Computed values

alpha-silver gallate (#166) was studied in DFT (r2SCAN), where its incompressibility equals 160 GPa. In experiments on AgGaO2 (R-3m), the bulk modulus is 169 GPa (3-layer polytype, powder, synchrotron XRD to 9.7 GPa).
orthorhombic ScSI (#59) was studied in DFT (r2SCAN), where its magnetic moment per atom equals 0.00 μB per atom.
cubic Co2CuAl (#225) (on the lattice of Rh2CuAl) was studied in WC, where its density of states within about 0.2 eV of the Fermi energy equals 1.460 states/eV per atom, its average Fermi velocity equals 1.954 10⁵ m/s, its degree of spin polarisation around E_F equals -67.03 % and its highest spin moment of any atom equals 0.797 μB.
triclinic Fe3Cr2Sb(PO4)6 (#1) was studied in r²SCAN+U, where its magnetic moment per atom equals 0.14 μB per atom.
Within the Boltzmann equation for a metal (on r²SCAN's electron-phonon coupling, with PBEsol's spin-orbit correction), tetragonal Hf2Cd (#139) is found to have an electron MFP at 300 K (r²SCAN, incl. SOC correction if any) of 6.1 nm, a phonon-limited electrical resistivity at 300 K (r2SCAN, including any spin-orbit correction) of 38.27 micro-ohm cm, a ρ(300 K) for 8 nm × 8 nm wire (r2SCAN, SOC-corrected where applicable) of 47.3 micro-ohm cm, a Drude momentum relaxation time of electrons at 300 K in r2SCAN, with any spin-orbit coupling correction included of 9.9 fs, a ratio of the resistivity along the least conductive direction to that along the most conductive of 1.29 and a phonon-limited electrical resistivity at 300 K in the lowest-resistivity direction of 35.41 micro-ohm cm.
Within DFT (r2SCAN), tetragonal Y2ScMgN (#123) is found to have a PDOS(E_F) of yttrium 4d orbitals per eV per atom of Y of 0.88, a PDOS(E_F) of scandium 3d orbitals per eV per atom of Sc of 0.73 and a PDOS(E_F) of nitrogen 2p orbitals per eV per atom of N of 0.026.
Fm-3m Al(111) on Fm-3m Mg2Sn(111) was studied in r²SCAN+rVV10 (remark: this method failed a lab check: work of separation), where its ideal work of separation equals 0.978 J/m2.
Within DFT (PBEsol), tetragonal HfTiMoCo (#99) is found to have an atomic volume of 15.2 A^3/atom.